Calculated properties

[PET-OMAD-S (machine-learned potential)] ordered K₂Se₀.₇₅S₀.₂₅ (No. 221): bulk modulus B = 18 GPa
[DFT (PBEsol)] Rb (Im-3m), at 2 GPa: bulk modulus B = 9 GPa; vs expt.: Rb (cubic, Im-3m) at ambient pressure: bulk modulus 2.6 GPa (298 K)
[DFT (PBEsol)] rock-salt magnesium monosulfide (No. 225): bulk modulus B = 79 GPa; vs expt.: bulk modulus 78.9 GPa
[r2SCAN meta-GGA] Li₂SnO₃ (lithium metastannate) (No. 12): bulk modulus B = 99 GPa
[r²SCAN+rVV10] CsNaSe₃ (No. 36), without spin polarization: bulk modulus B = 19 GPa
[PET-MAD-S 1.6 (machine-learned potential)] BaCa₂Sb₂ (No. 164): bulk modulus B = 31 GPa
[DFT (PBEsol)] SiSn (R-3m): bulk modulus B = 53 GPa
[DFT (PBEsol)] AlBP₂ (No. 156), uniaxial [11̄00] strain of +1.5%: bulk modulus B = 105 GPa
[r2SCAN meta-GGA] TiPt₂Be (No. 194): bulk modulus B = 201 GPa
[r2SCAN meta-GGA] GdCuAl₃ (No. 107): bulk modulus B = 92 GPa
[DFT (PBEsol)] Sr₂H₂BrCl (No. 99): bulk modulus B = 40 GPa
[r2SCAN meta-GGA] TaMo2 (I4/mmm): bulk modulus B = 253 GPa
[r2SCAN meta-GGA] MgScAlO4 (R3m): bulk modulus B = 180 GPa; vs expt.: MgScAlO4 (rhombohedral YbFe2O4-type layered, R-3m): bulk modulus 143 GPa (300 K, high-pressure synchrotron powder XRD)
[DFT (PBEsol)] NbTiMo₂ (No. 225): bulk modulus B = 208 GPa
[r²SCAN+rVV10] Cs2HgSiO4 (C2): bulk modulus B = 59 GPa
[r2SCAN meta-GGA] V6ReGe (Pm-3): bulk modulus B = 218 GPa